Calculated properties

Compound  Space group  Method  Density of states within about 0.2 eV of the Fermi energy [states/eV per atom]  Largest local spin magnetic moment μ_spin [Bohr magnetons]  Largest absolute orbital contribution to an atom's magnetic moment [Bohr magnetons]  experiment
Fe3Sn  Pm-3n  PBEsol+SOC  0.679  2.524  0.079  Fe3Sn (P63/mmc): ordered moment = 2.2 μB (for Fe, saturation magnetisation)